crystal	symmetry	method	average atomic volume at 300 K [Å³ per atom]	theoretical density at a temperature of 300 K [g/cc]	bulk modulus without zero-point or thermal effects [GPa]	incompressibility at 0 K [GPa]	incompressibility at 300 K [GPa]	Cp(300 K) [J/(mol K)]	lab value
β1-Cu3Al	Fm-3m	r2SCAN	12.28	7.36	151	147	141	96.4	Cu3Al (phase not stated): heat capacity 96.4 J/(mol K) (298 K)
pyrochlore In2Si2O7	-	r2SCAN	9.65	6.22	263	255	251	189	In2Si2O7 (C2/m): volume 11.89 Å³/atom (300 K, diffraction), density 5112 kg/m³
WC-type TaN	-	r2SCAN	10.84	14.93	359	353	350	37.4	volume 10.78 Å³/atom (diffraction), bulk modulus 369 GPa (powder, synchrotron XRD in a diamond anvil cell to 41 GPa); TaN (hexagonal, P-62m): density 14.1 g/cm³ (directly measured, not X-ray density); TaN (phase not stated): heat capacity 42.1 J/(mol K) (298 K)
L12 MnZn3	Pm-3m	r2SCAN	14.09	7.40	95	93	88	99.2	volume 14.38 Å³/atom (diffraction)
RuIr3O8	Immm	r2SCAN	10.65	10.47	283	276	274	212	-
rock-salt MnS	-	r2SCAN	17.51	4.12	84	82	80	47.8	volume 17.82 Å³/atom (diffraction), density 3990 kg/m³, or 3.99 g/cm³ (298 K), bulk modulus 72 GPa, heat capacity 50 J/(mol K) (298 K)
Ca2HfO4	Pbam	r2SCAN	13.27	5.77	134	131	128	142.1	-
C40 NbSi2	P6222	r2SCAN	14.69	5.62	182	179	176	66.0	volume 14.60 Å³/atom (diffraction), density 5.7 g/cm³ (hexagonal, 298 K), bulk modulus 191.5 GPa (single crystal, resonant ultrasound spectroscopy), heat capacity 15.443 cal/(mol K) (298 K)
Al6C3N2	R-3m	r2SCAN	11.32	3.01	178	173	172	182	volume 11.08 Å³/atom (diffraction), density 3.076 g/cm³ (X-ray density, X-ray diffraction)
ordered W0.25Mo0.75Se2	P-6m2	r2SCAN+rVV10	20.82	7.33	38	38	36	69.0	-
ordered Ga0.5Al0.5Sb	P-4m2	r2SCAN+rVV10	29.01	4.87	57	56	55	46.6	-
rock-salt MnN	Fm-3m	r2SCAN	9.30	6.15	202	196	193	41.6	MnN (I4/mmm): bulk modulus 173 GPa (powder, X-ray diffraction in a diamond anvil cell)
Cu3Au-type TaIr3	-	r2SCAN	14.90	21.11	350	347	342	97.6	volume 14.67 Å³/atom (diffraction), density 20.6 g/cm³ (approximate)
monoclinic Cu2SiS3	-	r2SCAN	17.65	3.94	88	86	83	132.6	density 3.63 g/cm³ (low-temperature)
BN	F-43m	r2SCAN	5.95	3.46	392	378	378	16.2	volume 5.91 Å³/atom (diffraction), density 3.43 g/cm³ (cubic (cBN), 293 K), bulk modulus 382 GPa (zincblende, angle-dispersive XRD), heat capacity 15.6 J/(mol K) (cubic)
Ga4BiAs3	P-43m	r2SCAN+rVV10	24.76	5.97	64	64	63	188.8	-
rutile SnO2	P42/mnm	r2SCAN	12.18	6.85	203	198	197	55.8	volume 11.92 Å³/atom (diffraction), density 6.99 g/cm³, bulk modulus 203 GPa (polycrystal, 293 K, adiabatic), heat capacity 12.6 cal/(mol K) (298 K)
Cr3Ga	Pm-3n	r2SCAN	14.55	6.44	91	90	87	96.0	volume 12.58 Å³/atom (diffraction)
Ca5VO6	C2/m	r2SCAN+U	13.24	3.63	125	121	119	253	-
SrZnO2	Pnma	r2SCAN	13.94	5.51	103	101	99	86.4	volume 13.90 Å³/atom (diffraction)
SiO2	I-42d	r2SCAN	15.16	2.19	23	23	23	44.4	SiO2 (P3221): volume 12.56 Å³/atom (diffraction); SiO2 (amorphous, fused quartz glass): density 2.2 g/cm³ (293 K); SiO2 (amorphous, fused silica): bulk modulus 36.6 GPa; SiO2 (α): heat capacity 44.43 J/(mol K) (298 K)
rhombohedral BaTiO3	R3m	r2SCAN	13.16	5.89	115	112	108	101.5	volume 12.84 Å³/atom (diffraction), bulk modulus 124 GPa (rhombohedral perovskite, 175 K, high-pressure neutron powder diffraction); BaTiO3 (P4mm): density 6.02 g/cm³ (300 K), heat capacity 97.69 J/(mol K) (298 K)
scheelite GdVO4	-	r2SCAN	12.30	6.12	151	148	145	112.8	GdVO4 (I41/amd): volume 13.63 Å³/atom (diffraction), bulk modulus 114.6 GPa (powder, ultrasonic measurements); GdVO4 (zircon type, I41/amd): heat capacity 136.27 J/(mol K) (single crystal, 330 K, Nd-doped); GdVO4 (zircon, I41/amd): density 5.48 g/cm³ (single crystal)
orthorhombic CdP2	-	r2SCAN	23.59	4.09	62	61	60	66.0	volume 23.07 Å³/atom (diffraction), density 4.19 g/cm³ (α, single crystal, directly measured density); CdP2 (P43212): heat capacity 68.19 J/(mol K) (300 K)
hexagonal WC	P-6m2	r2SCAN	10.48	15.51	401	394	392	35.4	volume 10.38 Å³/atom (300 K, diffraction), density 15.77 g/cm³ (hexagonal, theoretical), bulk modulus 384 GPa (WC-type (Bh), given as compressive modulus), heat capacity 8.45 cal/(mol K) (298 K)
ordered MgSe0.5S0.5	P3m1	r2SCAN	24.63	2.69	54	53	53	45.0	-
BaZrN2	P4/nmm	r2SCAN	18.44	5.78	106	104	102	83.2	-
MnWO4	P2/c	r2SCAN+U	11.72	7.15	138	135	132	113.4	volume 11.50 Å³/atom (diffraction), density 7.228 g/cm³ (huebnerite, X-ray density), bulk modulus 131 GPa (single crystal, high-pressure single-crystal diffraction of Macavei and Schulz), heat capacity 124.08 J/(mol K) (298 K)
wolframite InTaO4	P2/c	r2SCAN	12.18	8.17	190	186	185	114.0	volume 11.98 Å³/atom (diffraction), bulk modulus 179 GPa (wolframite)
ordered Ge0.125Si0.875O2	P3121	r2SCAN	12.88	2.82	40	40	39	45.3	-
CoNiSi4	P4/mmm	r2SCAN	12.78	4.98	188	183	180	127.8	-
CaSi2O5	P-1	r2SCAN	10.45	3.50	119	116	115	128.8	CaSi2O5 (C2/c): volume 10.00 Å³/atom (diffraction); CaSi2O5 (titanite A2/a, C2/c): bulk modulus 178.2 GPa (isothermal, A2/a phase stable above about 0.2 GPa, K' fixed at 4, high-pressure X-ray diffraction)